DFT results

HfPdGe2 [P4/mmm] by HSE06 hybrid DFT => lowest zone-center optical phonon frequency (negative if imaginary) 54.34 1/cm
ordered Sn<sub>0.5</sub>Ge<sub>0.5</sub>S [Pmc2<sub>1</sub>, orthorhombic], n-type conduction by r2SCAN + spin-orbit coupling (remark: The undoped crystal's own electrons and holes change the coefficient by 10 μV/K or more up to 10¹⁸ per cm³ at 900 K, and the second set's often at heavier doping and lower temperature too. Those values hang on the gap, and on giving electrons and holes the same relaxation time. r2SCAN usually makes a gap too narrow. HSE06 gives these bands a gap of 1.28 eV) => thermopower at 900 K for a doping level of 1e+18 cm⁻³ -628 μV/K, thermopower at 900 K for a doping level of 1e+19 cm⁻³ -447 μV/K, thermopower at 900 K for a doping level of 1e+20 cm⁻³ -258 μV/K, thermopower at 900 K for a doping level of 1e+21 cm⁻³ -116 μV/K
Cs<sub>2</sub>LaPrSe<sub>4</sub> [P2/m, monoclinic] by r2SCAN+rVV10 => electron band mass 0.56 mₑ
LaZr<sub>8</sub> [I4/mmm, tetragonal] by r2SCAN meta-GGA => absorptive part of the interband relative permittivity at 3 eV 16, absorptive part of the interband relative permittivity at 5 eV 6.2
Ag<sub>4</sub>Bi<sub>4</sub>O<sub>4</sub>S<sub>5</sub> [I4/mmm, tetragonal], (001) slab by r2SCAN+rVV10 => surface energy γ 0.3 J m⁻²
Ba2ZrTe2S2 [I4/mmm] by r2SCAN+rVV10 => vib. free energy (50 K) 23 meV/atom, vib. free energy (100 K) 16 meV/atom, vib. free energy (200 K) -10 meV/atom, vib. free energy (298 K) -48 meV/atom, vib. free energy (600 K) -209 meV/atom, vib. free energy (1000 K) -481 meV/atom
Hf<sub>5</sub>Co<sub>2</sub> [C2/c, monoclinic] by r2SCAN meta-GGA => volume 19 Å^3/atom
KAg [R-3m, rhombohedral] by r2SCAN+rVV10 => sliding barrier ΔE<sub>slide</sub> 0.27 meV Å⁻², barrier height for layer gliding (at the higher-barrier gap where there are two) 0.27 meV Å⁻²
C<sub>7</sub>H<sub>10</sub>NO<sub>5</sub>P [P-1, triclinic] by r2SCAN + spin-orbit coupling => spin-splitting energy ΔE (VB) 0.00 meV, valence-band spin-splitting coefficient α 0.00 eV Å, conduction band spin-splitting energy 0.00 meV, spin-splitting parameter α of the conduction band 0.00 eV Å
ZnMnWO<sub>6</sub> [P4<sub>2</sub>nm, tetragonal] by r2SCAN+U => basal-plane hole effective mass 1.9 mₑ, m<sub>h</sub>* along c 2.4 mₑ
ScRh<sub>6</sub>SiAs<sub>3</sub> [P-6m2, hexagonal] by r2SCAN meta-GGA => elastic stiffness C11 322 GPa, elastic stiffness C12 150 GPa, elastic stiffness C13 162 GPa, elastic stiffness C33 279 GPa, elastic stiffness C44 58.8 GPa
Sc13Ni6In [R-3m] by r2SCAN meta-GGA => main component V<sub>zz</sub> of the EFG tensor at Ni 5.38 ×10²¹ V/m², EFG asymmetry (Ni) 0.08, Ni quadrupolar coupling constant C<sub>Q</sub> (absolute value) 21.1 MHz, highest Ni NQR frequency 10.6 MHz, main component V<sub>zz</sub> of the EFG tensor at In -1.08 ×10²¹ V/m², EFG asymmetry (In) 0.00
Y<sub>2</sub>Si<sub>2</sub>O<sub>7</sub> (YDS) [P2<sub>1</sub>/m, monoclinic], +0.5% (010) biaxial strain by r2SCAN meta-GGA (remark: doubtful) => m<sub>h</sub>* (harmonic average over directions) 4.632 mₑ
LaYFe2Ge4 [Pm] by r2SCAN meta-GGA => main component V<sub>zz</sub> of the EFG tensor at La 1.87 ×10²¹ V/m², EFG asymmetry (La) 0.72, La quadrupolar coupling constant C<sub>Q</sub> (absolute value) 9.31 MHz, highest La NQR frequency 1.89 MHz, main component V<sub>zz</sub> of the EFG tensor at Y 1.52 ×10²¹ V/m², EFG asymmetry (Y) 0.69
indium(III) antimonide-I, 121Sb Mössbauer parameters by r2SCAN+rVV10 => isomeric shift of Sb referred to InSb 0.47 mm/s, e²qQ for Sb 0.00 mm/s
Mo2O5 [Pmmn] by r2SCAN+U+rVV10 => electron effective mass along a 0.40 mₑ, electron effective mass along the c axis 0.73 mₑ, effective electron mass in the b direction 47 mₑ
SbP (antimony phosphide) [Pnma, orthorhombic], temperature: 600, bands: hse06, carriers: electrons, doping: 19 by strained cells' stresses (r2SCAN+rVV10) => P-wave modulus M as provided to AMSET 62 GPa
Mg(VO)2(PO4)2·4H2O [I4/m] by r2SCAN+U => saturation magnetization 0.089 T
A15 Ti3Ir [Pm-3n] by r2SCAN meta-GGA => highest lattice vibrational frequency 324 1/cm, centroid of the phonon DOS 169 1/cm, Debye temperature θ<sub>D</sub> from the average phonon frequency 324 K, width of the widest forbidden frequency range between phonon bands 0 1/cm, zero-point vibrational energy 31.4 meV/atom, heat capacity per unit mass at constant volume and 298 K 0.279 J g⁻¹ K⁻¹; vs observed: Debye temperature 239 K (polycrystal, calorimetric, T³ term of the low-temperature heat capacity)
ZrSSe/MoSeS bilayer by r2SCAN+rVV10 => interface binding energy 15.58 meV Å⁻², interlayer distance d 3.394 angstrom, interface dipole barrier 0.006 eV
Co2TiSi [Fm-3m], (111) surface, ending in half a plane of Ti over Co by r2SCAN meta-GGA => surface energy γ 3.1 J m⁻²
orthorhombic CsMnO4 [Pnma], Fe substituting for Mn, 1 in 4 by r2SCAN+rVV10 (remark: doubtful) => calculated maximum bandgap in the neighbourhood of the Fermi energy 0.919 eV
MnPd<sub>6</sub>Ni [P4/mmm, tetragonal] by r2SCAN meta-GGA => density of electronic states g(E) within roughly 0.4 eV on either side of the Fermi level 0.931 states/eV per atom, spin polarization ratio near the Fermi energy -46.14 %, largest single-site spin moment (m<sub>max</sub>) 4.258 Bohr magnetons
film of W (110) on Al<sub>2</sub>SiO<sub>5</sub> (001) by r2SCAN+rVV10 with HSE06 band edges => electron injection barrier 3.67 eV